DFT results

formula; space group; system; functional; remark; formation energy [eV per atom]; experiment
YNi4InAl2; R-3m; -; r2SCAN meta-GGA; -; -0.4; -
orthorhombic NaHoHf2O6; #44; -; r2SCAN+rVV10; -; -3.6; -
La3PdNi2; P4/mmm; -; DFT-LDA; doubtful: it includes the strain energy of another functional's geometry; -0.3; -
Mg5Pt2; Ibam; -; r2SCAN meta-GGA; -; -0.7; -
orthorhombic ordered YSc0.5In0.5N2; #65; -; HSE06 hybrid DFT; -; -1.4; -
trigonal ordered Hf0.5Ti1.5Sn; #164; P-3m1 order with 43% unlike pairs; rSCAN; doubtful: it includes the strain energy of another functional's geometry; -0.3; -
rhombohedral Sc3Co7Al2; #166; -; r2SCAN meta-GGA; -; -0.3; -
rhombohedral BaPt2CuGa4; #166; -; r2SCAN meta-GGA; -; -0.6; -
Cu2CdSiTeSe3; Cm; -; r2SCAN meta-GGA; -; -0.4; -
AgNi4Zn5; P4/mmm; -; HSE06 hybrid DFT; doubtful: it includes the strain energy of another functional's geometry; -0.2; -
Zr2Co; I4/mcm; -; LAK; doubtful: it includes the strain energy of another functional's geometry; 0.0; formation enthalpy -79.19 kJ/mol (298 K, direct synthesis calorimetry)
Y3RhO6; R-3; -; r2SCAN meta-GGA; -; -3.1; -
MgCu2-type LaAl2; -; -; r2SCAN meta-GGA; -; -0.5; formation enthalpy -36 kcal/mol (298 K)
Na2SO4-V; -; -; r2SCAN meta-GGA; -; -2.0; formation enthalpy -1391 kJ/mol (298 K)
UNi2Ge2; I4/mmm; -; r2SCAN+rVV10; -; -0.5; -
hexagonal Zr6NiAl2; #189; -; r2SCAN meta-GGA; -; -0.4; -
monoclinic TmAgMo2O8; #13; -; r2SCAN meta-GGA; -; -2.3; -
schreibersite (Fe2NiP); -; -; GGA-PBEsol; -; -0.5; -
tetragonal Y2RuSi; #123; -; r2SCAN meta-GGA; -; -0.5; -
KBH4; P42/nmc; -; AM05; -; -0.4; KBH4 (Fm-3m): formation enthalpy -227.4 kJ/mol, or -0.3928 eV/atom (298 K)
cubic CuAt; #216; -; HSE06+D3; -; -0.1; -
LaY5C3Se3; Cm; -; vdW-DF3-opt1; -; -1.3; -
OsPt5; Cmmm; -; r2SCAN+rVV10; -; 0.1; -
NiRh3Ge; Cmcm; -; r2SCAN meta-GGA; -; -0.2; -